Simulation summary

Within r²SCAN, hexagonal TiNbSiC (No. 187) (fixed TiNbGaC cell) is found to have a phonon-limited basal-plane resistivity at 300 K of 25.25 μΩ cm, a c-axis electron-phonon resistivity at 300 K of 58.86 μΩ cm, a λ$_{ep}$ of 0.570 and an electron mean free path at 300 K of 4.559 nm.

tetragonal intermetallic WPd$_{2}$In (No. 123) was studied in PBEsol (remark: doubtful), where its phonon-limited basal-plane resistivity at 300 K equals 17.63 μΩ cm, its c-axis electron-phonon resistivity at 300 K equals 13.68 μΩ cm, its λ$_{ep}$ equals 0.469 and its electron mean free path at 300 K equals 7.663 nm.

NiCoGe2Si2 (R3m) was studied in r²SCAN, where its phonon-limited basal-plane resistivity at 300 K equals 9.094 μΩ cm, its c-axis electron-phonon resistivity at 300 K equals 9.687 μΩ cm, its λ$_{ep}$ equals 0.248 and its electron mean free path at 300 K equals 18.14 nm.

MoZnSb (I4mm) was studied in r²SCAN, where its phonon-limited basal-plane resistivity at 300 K equals 60.88 μΩ cm, its c-axis electron-phonon resistivity at 300 K equals 90.32 μΩ cm, its λ$_{ep}$ equals 0.551 and its electron mean free path at 300 K equals 2.229 nm.

hexagonal zirconium indium nitride Zr$_{2}$InN (No. 194) was studied in PBEsol, where its phonon-limited basal-plane resistivity at 300 K equals 28.25 μΩ cm, its c-axis electron-phonon resistivity at 300 K equals 28.96 μΩ cm, its λ$_{ep}$ equals 0.337 and its electron mean free path at 300 K equals 7.600 nm.

tetragonal vanadium molybdenum silicide V$_{2}$MoSi (No. 131) was studied in r²SCAN, where its phonon-limited basal-plane resistivity at 300 K equals 69.54 μΩ cm, its c-axis electron-phonon resistivity at 300 K equals 59.27 μΩ cm, its λ$_{ep}$ equals 0.398 and its electron mean free path at 300 K equals 4.782 nm.

Within r²SCAN, tetragonal intermetallic YTa$_{2}$Ga$_{4}$ (No. 139) is found to have a phonon-limited basal-plane resistivity at 300 K of 37.12 μΩ cm, a c-axis electron-phonon resistivity at 300 K of 23.25 μΩ cm, a λ$_{ep}$ of 0.365 and an electron mean free path at 300 K of 6.715 nm.

Within r²SCAN, HfSb2 (I4/mcm) (remark: doubtful) is found to have a phonon-limited basal-plane resistivity at 300 K of 68.93 μΩ cm, a c-axis electron-phonon resistivity at 300 K of 67.28 μΩ cm, a λ$_{ep}$ of 0.151 and an electron mean free path at 300 K of 15.08 nm.

rhombohedral intermetallic ZnAu (No. 166) (periodic 2/2 multilayer) was studied in PBEsol, where its phonon-limited basal-plane resistivity at 300 K equals 7.293 μΩ cm, its c-axis electron-phonon resistivity at 300 K equals 9.465 μΩ cm, its λ$_{ep}$ equals 0.437 and its electron mean free path at 300 K equals 12.46 nm. When ZnAu (Pm-3m) is measured, the resistivity is 7.9 μΩ cm (298 K).

Within r²SCAN, Ti3VC2 (R-3m) (on the lattice of Ti3TaC2) is found to have a phonon-limited basal-plane resistivity at 300 K of 53.94 μΩ cm, a c-axis electron-phonon resistivity at 300 K of 64.33 μΩ cm, a λ$_{ep}$ of 0.454 and an electron mean free path at 300 K of 2.936 nm.

tetragonal lanthanum platinum boride LaPt$_{3}$B (No. 99) was studied in r²SCAN, where its phonon-limited basal-plane resistivity at 300 K equals 8.533 μΩ cm, its c-axis electron-phonon resistivity at 300 K equals 8.670 μΩ cm, its λ$_{ep}$ equals 0.104 and its electron mean free path at 300 K equals 39.81 nm.

Within PBEsol, Y2SiSe (P4/mmm) (on the lattice of Sc2SiSe) is found to have a phonon-limited basal-plane resistivity at 300 K of 13.30 μΩ cm, a c-axis electron-phonon resistivity at 300 K of 13.31 μΩ cm, a λ$_{ep}$ of 0.160 and an electron mean free path at 300 K of 21.03 nm.

Ir5CuAl4 (P4/mmm) (on the lattice of Ni5CuAl4) was studied in r²SCAN, where its phonon-limited basal-plane resistivity at 300 K equals 3.019 μΩ cm, its c-axis electron-phonon resistivity at 300 K equals 10.85 μΩ cm, its λ$_{ep}$ equals 0.158 and its electron mean free path at 300 K equals 67.45 nm.

cubic ZrN (under biaxial strain of +3% in the (111) plane, other dimensions fixed) was studied in r²SCAN, where its phonon-limited basal-plane resistivity at 300 K equals 20.09 μΩ cm, its c-axis electron-phonon resistivity at 300 K equals 19.86 μΩ cm, its λ$_{ep}$ equals 0.996 and its electron mean free path at 300 K equals 3.671 nm. As measured, unstrained ZrN (Fm-3m) has an electron–phonon coupling constant of 0.6266 (by McMillan's formula). As measured, unstrained ZrN (cubic (A1), Fm-3m) has a resistivity of 13.6 μΩ cm. As measured, unstrained ZrN (fcc, Fm-3m) has a resistivity of 21 μΩ cm.

Within r²SCAN, tetragonal hafnium titanium silicide HfTiSi (No. 139) is found to have a phonon-limited basal-plane resistivity at 300 K of 33.05 μΩ cm, a c-axis electron-phonon resistivity at 300 K of 36.29 μΩ cm, a λ$_{ep}$ of 0.512 and an electron mean free path at 300 K of 3.647 nm.